Computed values

HSE06 gives LaBr3 (space group R-3, no. 148) a calculated Eg of 5.20 eV. Measurements on LaBr3 (P63/m) find a band gap of 5.9 eV.
HSE06 gives BaAlSnH (space group P3m1, no. 156) a calculated Eg of 1.07 eV.
PBE0@PBE gives Rb2HgO2 (space group I4/mmm, no. 139) a calculated Eg of 4.45 eV.
r2SCAN predicts that LiBaIn2P3 (space group P63/mmc, no. 194) has a calculated Eg of 0.00 eV.
HSE06 predicts that PdSO4 (space group C2/c) has a calculated Eg of 3.16 eV.
r2SCAN gives ordered InP0.25As0.75 (space group P-43m, no. 215) (uniaxial [111] strain of +1.6%, laterally clamped) a calculated Eg of 0.18 eV.
r2SCAN predicts that Hg2Mn3O8 (space group C2/m, no. 12) has a calculated Eg of 1.54 eV.
HSE06 gives KCN (space group R3m) a calculated Eg of 6.71 eV.
HSE06 gives pyrochlore Y2Ge2O7 (space group Fd-3m, no. 227) a calculated Eg of 5.28 eV.
r2SCAN predicts that Ba4Bi2O9 (space group P-3m1, no. 164) has a calculated Eg of 0.82 eV.
HSE03 gives ordered Cd0.5Zn0.5Se (space group P3m1, no. 156) a calculated Eg of 1.60 eV. In experiments on Cd0.5Zn0.5Se (alloy, F-43m), the band gap is 2.1 eV (experimental value quoted from Adachi's 2009 compilation).
LDA predicts that TiSi3C4 (space group P-4m2, no. 115) ((001) biaxial strain, ε = -1%) has a calculated Eg of 0.93 eV.